{"compound": "Ga2Al2P3Sb", "space_group": "R3m", "method": "DFT-LDA", "volume [Å³ per atom]": 21.8}
{"compound": "monoclinic C6H10ClN3", "space_group": "C2/c, #15", "method": "r2SCAN+rVV10", "volume [Å³ per atom]": 9.5, "measured": "volume 10.27 Å³/atom (273 K, diffraction)"}
{"compound": "orthorhombic K2S3O6", "space_group": "Pnma, #62", "method": "r2SCAN meta-GGA", "volume [Å³ per atom]": 17.5, "measured": "volume 17.43 Å³/atom (diffraction)"}
{"compound": "Be2SiON2", "space_group": "P63mc", "method": "r2SCAN meta-GGA", "volume [Å³ per atom]": 7.9}
{"compound": "GaAl3P2As2", "space_group": "Cmm2", "method": "MS1", "volume [Å³ per atom]": 21.9}
{"compound": "Mg2ScAs2", "space_group": "P-3m1", "method": "r2SCAN+D3(BJ)", "volume [Å³ per atom]": 20.4}
{"compound": "orthorhombic In4P3Sb", "space_group": "Amm2, #38", "method": "DFT-LDA", "volume [Å³ per atom]": 27.0}
{"compound": "ScNiIn", "space_group": "Pmma", "method": "r2SCAN meta-GGA", "volume [Å³ per atom]": 17.8}
{"compound": "Co2NiGe2", "space_group": "R3m", "system": "at 8 GPa", "method": "HSE12", "volume [Å³ per atom]": 11.1}
{"compound": "tetragonal Zn3CaBa2Ge4", "space_group": "P-4m2, #115", "method": "r2SCAN meta-GGA", "volume [Å³ per atom]": 23.8}
{"compound": "Ti2.5V1.5O7", "space_group": "P1", "system": "random alloy", "method": "r2SCAN+U", "volume [Å³ per atom]": 10.6}
{"compound": "cubic AgYbFr2Br6", "space_group": "Fm-3m, #225", "method": "r2SCAN+rVV10", "volume [Å³ per atom]": 34.3}